r2SCAN+rVV10 gives La6AsP2Se3 (C2/m) a reflectance (λ = 450 nm) of 28 %, a reflectance (λ = 550 nm) of 23 %, a reflectance (λ = 633 nm) of 15 % and a reflectance (λ = 650 nm) of 13 %.

r2SCAN gives Ba6Sn2N (P21/c) a NV (300 K) of 4.6e+18 per cm³ and an energy separation to the next valence band of the same spin of 0.01 eV.

r2SCAN predicts that the (001) Ti₄IrAg surface (P4/mmm) (outermost layer Ag, subsurface Ti) has a vacuum work function of 3.95 eV.

r2SCAN predicts that Ag2CdGeS4 (Pmn21) (at 300 K) has a 50% quantile of the κL-weighted phonon frequency distribution of 23 cm^-1 and a 90% quantile of the κL-weighted phonon frequency distribution of 83 cm^-1.

PET-OMat-S (machine-learned potential) gives La₄PdPS₂ (P2/m) a G_Hill of 26.49 GPa, a modulus of elasticity (Hill average) of 70.74 GPa, a Poisson's ratio from the Hill-averaged bulk and shear moduli of 0.335, a speed of sound (longitudinal, polycrystalline) of 4.267 km s⁻¹, a transverse sound velocity vt of the polycrystalline aggregate of 2.124 km s⁻¹ and a Debye temperature from elastic constants of 237.2 K.

r2SCAN+rVV10 predicts that Rb2MnPo2S6 (P63/mcm) has a cell volume per atom of 28.2 Å³/atom.

r2SCAN gives Sr2Cu2ZrS5 (C2/m) (at 300 K) a phonon frequency below which 50% of the heat is carried for a grain size of 100 nm of 69 cm^-1 and a phonon frequency below which 90% of the heat is carried for a grain size of 100 nm of 151 cm^-1.

r2SCAN+rVV10 gives RbGaGeS₄ (P2₁) an energy above the hull (EAH) of 0.0 meV/atom, a crystal binding energy relative to isolated atoms of 3.82 eV/atom and a mass density of 3.14 g/cm³. In the lab, RbGaGeS4 (orthorhombic) shows a density of 3.24 g/cm³ (calculated from X-ray cell).

G0W0@r2SCAN gives CdAs2 (I4122) (start: r²SCAN) a min. Eg^dir (G0W0, r2SCAN start) of 1.54 eV and a direct QP gap minus fundamental QP gap (G_0W_0 from r2SCAN) of 0.60 eV.

r2SCAN predicts that InGaZnO4 (R3m) has a cell volume per atom of 11.6 Å³/atom.

r2SCAN gives RhPuF₆ (R3̄) an energy separation to the next valence band of the same spin of 0.18 eV and an energy separation between the spin-up and spin-down valence-band maxima of 1.83 eV.

r2SCAN+rVV10 with HSE06 band edges predicts that monolayer HfSe₂ in contact with Sc(0001) (remark: the sheet didn't stay whole; this method failed a lab check: a barrier's change between two contacts, against spectra) has an n-type Schottky barrier of 0.150 eV and a p-type Schottky barrier of 0.986 eV.

r2SCAN gives Ti₂NiB₂ (Cmmm) a principal EFG component Vzz at the Ti site of -1.45 ×10²¹ V/m², a ηQ(Ti) of 0.12, a size of the Ti NMR quadrupolar coupling CQ of 8.65 MHz, a maximum titanium nuclear quadrupole resonance (NQR) frequency of 1.85 MHz, a principal EFG component Vzz at the Ni site of 3.19 ×10²¹ V/m² and a ηQ(Ni) of 0.04.

DD-RSH-CAM gives BeAsP (Pna21) a theoretical direct band gap of 2.368 eV.

r2SCAN gives ScAl₂N₃ (I4̄m2) a minimum optical phonon frequency ω_min at the Γ point (imaginary modes negative) of 218.6 cm^-1, a direction-averaged lattice contribution to the thermal conductivity at room temperature of 97.81 W/mK, a basal-plane (⊥ c) lattice thermal conductivity at room temperature of 121.4 W/mK and a mean phonon thermal conductivity κph at room temperature, excluding phonon-isotope scattering of 97.89 W/mK.

r2SCAN predicts that tungsten substituting for niobium (site 4 of 4) in Ta₂Nb₆AsP₇ (Amm2) (1 in every 12 substituted) has a theoretical energy separation between the highest filled and lowest empty states of 0.000 eV.

r2SCAN predicts that CsY₂TlTe₄ (P6̄m2) has a formation energy from the elements of -1.47 eV/atom.

r2SCAN predicts that NiRhCuSn (F4̄3m) has a free-carrier plasma frequency of 5.69 eV, a vF,rms of 5.33 ×10⁵ m/s, a product of resistivity and mean free path of 9.49 ×10⁻¹⁶ Ω m² and a current spin polarisation P of 18 %.

LDA predicts that Pd3Co (P63/mmc) has a net magnetization of 0.78 μB per atom. In experiments on Pd3Co (alloy, Fm-3m), the saturation moment per atom is 0.85 μB (magnetic induction).

r2SCAN gives the (001) Sr₃Hf₂O₇ surface (Ccce) (outermost layer 2 O, subsurface Sr₃Hf₂O₃, from the bulk band edges) a CBM depth below vacuum of 1.25 eV.

r2SCAN predicts that Ag6BiF12 (P-1) has a per-axis rms displacement of Ag atoms from equilibrium at 298 K of 0.145 angstrom, a per-axis rms displacement of Bi atoms from equilibrium at 298 K of 0.118 angstrom and a per-axis rms displacement of F atoms from equilibrium at 298 K of 0.181 angstrom.

r2SCAN+rVV10 predicts that Sc₅SbSe₄ (Immm) has an elongation of the equilibrium crystal habit of 1.09, a degree of flatness of the equilibrium particle shape of 1, a Wulff-shape surface energy Σγ_hkl A_hkl/ΣA_hkl of 0.64 J/m2, an energy of formation for a particle 5 nanometres in size of -1.554 eV/atom and a Wulff shape sphericity Ψ of 0.81.

SevenNet-l3i5 (machine-learned potential) predicts that NbMoW₂Ru₄Co₈ (I4mm) has a formation energy from the elements of -0.02 eV/atom.

r2SCAN predicts that Mg₂Pd₃In (P3̄m1) has a free-carrier plasma frequency of 7.22 eV, a vF,rms of 9.55 ×10⁵ m/s, a product of resistivity and mean free path of 9.24 ×10⁻¹⁶ Ω m², a plasma frequency along the direction where it is lowest of 7.11 eV, a maximum Drude plasma frequency of 7.28 eV and a ρ0λ along the best axis of 9.09 ×10⁻¹⁶ Ω m².

r2SCAN+rVV10 gives Tl2RuBrCl5 (Fmm2) an energy above the hull (EAH) of 2 meV/atom, a crystal binding energy relative to isolated atoms of 3.16 eV/atom, a mass density of 5.48 g/cm³ and a SOC-corrected formation energy of -0.960 eV/atom.

r2SCAN predicts that Mg₆AuBi₂ (P6̄2m) has a ηQ(Bi) of 0.00.

r2SCAN predicts that rhombohedral B₄C (R3̄m) (at a temperature of 600 K) has an intragranular κ_lat along the a axis (grain size 100 nm) of 30 W/mK, a κL ∥ b (within one 100 nm grain) of 30 W/mK and a grain-interior phonon thermal conductivity parallel to c at 100 nm grain size of 35 W/mK.

r2SCAN predicts that Ca2RhZn (Amm2) has a Ca 3d contribution to N(EF) in states per eV per Ca atom of 0.26, a Rh 4d contribution to N(EF) in states per eV per Rh atom of 0.37 and a Zn 3d contribution to N(EF) in states per eV per Zn atom of 0.007.

r2SCAN with spin–orbit coupling predicts that C₉H₁₀AgClN₆O₄ (P1̄) has a spin-splitting energy ΔE (VB) of 0.00 meV, a coefficient α of the SOC-induced valence-band spin splitting of 0.00 eV Å, a spin-orbit-induced spin splitting in the conduction band of 0.00 meV and a spin-splitting strength α in the conduction band of 0.00 eV Å.

r2SCAN+U gives LiTa(BO₃)₂ (R3̄) a mass density of 5.16 g/cm³ and an energy above the convex hull of competing phases of 61 meV/atom.

r2SCAN+rVV10 predicts that CuGeO₃ (C2/m) (at a temperature of 300 K) has a phonon frequency below which 50% of the heat is carried for a grain size of 100 nm of 106 cm^-1 and a phonon frequency below which 90% of the heat is carried for a grain size of 100 nm of 250 cm^-1.

SOGGA predicts that LaAgMgIn₄ (P4/mmm) (remark: without LO-TO splitting) has a highest Γ-point phonon frequency of 208 cm^-1.